DFT results

In experiments on SrHfO3 (Pnma), the band gap is 6.1 eV (film, spectroscopic ellipsometry).
Q: What does DFT-HSE06 give for orthorhombic SrHfO3 in Pnma, no. 62?
A: The calculated smallest valence-to-conduction band separation at the same k-point is 5.86 eV and the calculated SOC-corrected band gap is 5.75 eV.

Task: estimate the DFT-HSE06 result for orthorhombic BiI2F in Immm, no. 71.
Answer: calculated smallest valence-to-conduction band separation at the same k-point 3.13 eV, calculated SOC-corrected band gap 1.99 eV and calculated E_g^dir (with SOC) 2.08 eV

Q: What does DFT-HSE06 give for cubic Sr2FeAlO6 in Fm-3m, no. 225?
A: The calculated smallest valence-to-conduction band separation at the same k-point is 0.95 eV.

Task: estimate the DFT-HSE06 result for K3Bi3TiS8 in R-3m.
Answer: calculated smallest valence-to-conduction band separation at the same k-point 2.01 eV, calculated SOC-corrected band gap 1.82 eV and calculated E_g^dir (with SOC) 1.82 eV